First-principles data

With r2SCAN meta-GGA, we obtain for hexagonal Nb4CuInC2 (P-6m2) a bulk modulus K of 182 GPa.

With r2SCAN+U, we obtain for monoclinic Bi6VO8(PO4)2 (C2) a bulk modulus K of 62 GPa.

With r2SCAN+rVV10, we obtain for K2Se3 (Cmc21) a bulk modulus K of 20 GPa.

Calculations on monoclinic BaSr3Au4Pb4 (C2/m) with SevenNet-l3i5 (machine-learned potential) yield a bulk modulus K of 37 GPa.

With DFT (PBEsol), we obtain for hexagonal ZrNi2Al (P6_3/mmc) a bulk modulus K of 163 GPa.

With r2SCAN meta-GGA, we obtain for nitratine (NaNO3) (R-3c) a bulk modulus K of 32 GPa. As measured, it has a bulk modulus of 25.8 GPa (nitratine, single crystal, diamond-anvil single-crystal XRD).

Calculations on BaZnAsF (P4/nmm) with r2SCAN meta-GGA yield a bulk modulus K of 55 GPa. Experiment gives BaZnAsF (P4/nmm) a bulk modulus of 56 GPa (powder, synchrotron XRD in a diamond anvil cell to 17.5 GPa).

Calculations on tetragonal Pd8Te (I4/mmm) with r2SCAN+rVV10 yield a bulk modulus K of 180 GPa.

Calculations on orthorhombic Y6Pd5Au (Immm) with r2SCAN meta-GGA yield a bulk modulus K of 97 GPa.

With r2SCAN+rVV10, we obtain for orthorhombic BiInTe (Pnma) a bulk modulus K of 25 GPa.

With r2SCAN meta-GGA, we obtain for tetragonal TiNi9Al2 (P4/mmm) a bulk modulus K of 207 GPa.

Calculations on orthorhombic BaPd2Bi (Pmmn) with r2SCAN+rVV10 yield a bulk modulus K of 49 GPa.

With DFT (PBEsol), we obtain for tetragonal RhAuIn4 (P4/mmm) a bulk modulus K of 92 GPa.

With r2SCAN meta-GGA, we obtain for monoclinic Mg7Cu8CdP8 (Pm) a bulk modulus K of 101 GPa.

With r2SCAN+U, we obtain for trigonal CaMnSbO6 (P-31c) a bulk modulus K of 111 GPa.

With r2SCAN meta-GGA, we obtain for rhombohedral LiAlW4Si7N16 (R-3m) a bulk modulus K of 121 GPa.

With MACE-MPA-0 (machine-learned potential), we obtain for TaNbCo4 (F-43m) a bulk modulus K of 240 GPa.

Calculations on tetragonal CoPd4Al5 (P4/mmm) with DFT (PBEsol) yield a bulk modulus K of 173 GPa.

Calculations on trigonal RbNaPuCl6 (P-31c) with r2SCAN+rVV10 yield a bulk modulus K of 12 GPa.

Calculations on Ca2NiGa (R3m) with r2SCAN+rVV10 yield a bulk modulus K of 31 GPa.

Calculations on Sr3Nb2O7 (Cmcm) with r2SCAN meta-GGA yield a bulk modulus K of 155 GPa.

With r2SCAN meta-GGA, we obtain for tetragonal Cu9ZnGa2 (P4/mmm) a bulk modulus K of 149 GPa.

With MACE-MPA-0 (machine-learned potential), we obtain for Ti6Al3CN2 (Cm) a bulk modulus K of 149 GPa.

With MACE-MPA-0 (machine-learned potential), we obtain for orthorhombic W2TiCr3 (Amm2) a bulk modulus K of 246 GPa.